DFT results

formula & space group & system & experimental value & functional & remark & result \\
\hline
TlCO2H & - & (001) film, about 9 Å thick, with S for the outermost O & - & hybrid DFT (HSE06) & - & computed smallest direct gap 3.266 eV \\
tetragonal aluminum selenide Al$_{2}$Se$_{3}$ & I4$_{1}$md & - & Al2Se3 (defect wurtzite, P63mc): band gap = 3.1 eV (300 K) & DD-r²SCANH & - & computed smallest direct gap 4.190 eV \\
hexagonal calcium copper antimonide CaCuSb(11$\bar{2}$0) slab & P6$_{3}$/mmc & 8.8 Å film & - & hybrid DFT (HSE06) & - & computed smallest direct gap 1.462 eV \\
tetragonal Si$_{4}$C$_{3}$Ge & I$\bar{4}$2m & +0.8% uniaxial strain along [001] & - & hybrid DFT (HSE06) & - & computed smallest direct gap 0.877 eV \\
InAlWO6 & P-31c & - & - & HSE12 & - & computed smallest direct gap 4.771 eV \\
CaMgOS & P63mc & - & - & hybrid DFT (HSE06) & - & computed smallest direct gap 4.698 eV \\
rhombohedral tin sulfide SnS$_{2}$ & R$\bar{3}$m & +1.2% uniaxial strain along [1-100] & unstrained SnS2 (CdI2 type (C6), P-3m1): smallest direct gap = 2.88 eV (direct transition, optical absorption) & HSE06+D3 & - & computed smallest direct gap 2.358 eV; energy relative to the unstrained cell 1.064 meV/atom; uniaxial stress, positive in tension 1.413 GPa \\
monoclinic In$_{3}$GaP$_{3}$As & Pm & -2.25% biaxial strain in the (001) plane, other dimensions held & - & r²SCAN50 & - & computed smallest direct gap 3.725 eV \\
tetragonal hafnium sulfide HfS & I4$_{1}$md & - & - & HISS & - & computed smallest direct gap 0.564 eV \\
orthorhombic ordered Cd$_{0.5}$Mg$_{0.5}$Se & Pmmn & - & - & LDA (VWN) & doubtful: the gap is so narrow that the bands may be crossed or inverted & computed smallest direct gap 0.726 eV \\
Zn4Cd6SeSTe8 & P1 & +0.5% biaxial strain in the (001) plane & - & PBEsol+D3 & - & computed smallest direct gap 0.750 eV \\
tetragonal aluminum nitride AlN & P4$_{2}$/mnm & -2% biaxial strain in the (110) plane & AlN (F-43m): smallest direct gap = 5.93 eV (film, spectroscopic ellipsometry) & GLLB-SC & - & computed smallest direct gap 6.456 eV \\
RaCa2As2 & P-3m1 & - & - & DFT (PBEsol) & - & computed smallest direct gap 1.389 eV \\
TeBr3 & Cm & at 1 GPa & - & HSE06+D3 & - & computed smallest direct gap 2.938 eV \\
wurtzite InP & P6$_{3}$mc & +1.5% shear strain between [11-20] and [0001] & InP (P63mc): band gap = 1.42 eV (nanostructure, 300 K, photoluminescence) & DD-PBE0 & - & computed smallest direct gap 1.228 eV \\
CdI2-type ZrSe$_{2}$ & - & - & smallest direct gap = 1.61 eV & HSE06+D3(BJ) & - & computed smallest direct gap 1.803 eV \\
ordered Hf$_{0.5}$Zr$_{0.5}$O$_{2}$ & P$\bar{4}$m2 & - & - & HSE06@PBE & - & computed smallest direct gap 6.405 eV \\
triclinic ZnGa$_{2}$S$_{2}$TeSe & P1 & +1.6% uniaxial strain along [001], other dimensions held & - & hybrid DFT (HSE06) & - & computed smallest direct gap 2.490 eV; median energy of the optical transitions 6.288 eV; energy relative to the unstrained cell 1.761 meV/atom; uniaxial stress, positive in tension 1.524 GPa \\
tetragonal ordered Mg$_{0.75}$Zn$_{0.25}$O & P4/nmm & -2.25% biaxial strain in the (001) plane & - & hybrid DFT (HSE06) & - & computed smallest direct gap 5.476 eV \\
AlAsSiS & P3m1 & +1% biaxial strain in the (0001) plane & - & LAK & - & computed smallest direct gap 2.659 eV \\
trigonal TiP$_{2}$O$_{6}$F$_{2}$ & P$\bar{3}$m1 & free-standing 2D crystal, 3 layers & - & HSE06+D3 & - & computed smallest direct gap 4.136 eV; hole mass (harmonic mean over directions) 1.230 m_e \\
orthorhombic scandium indium gallium nitride Sc$_{2}$InGaN$_{4}$ & Amm2 & -3.6% uniaxial strain along [100] & - & GLLB-SC & - & computed smallest direct gap 3.080 eV \\
cubic tantalum indium fluoride TaInF$_{6}$ & Fm$\bar{3}$m & - & - & hybrid DFT (HSE06) & - & computed smallest direct gap 5.245 eV; hole mass (harmonic mean over directions) 1.293 m_e \\
tetragonal ordered Ge$_{0.125}$Si$_{0.875}$ & P$\bar{4}$m2 & - & - & hybrid DFT (HSE06) & - & computed smallest direct gap 1.260 eV \\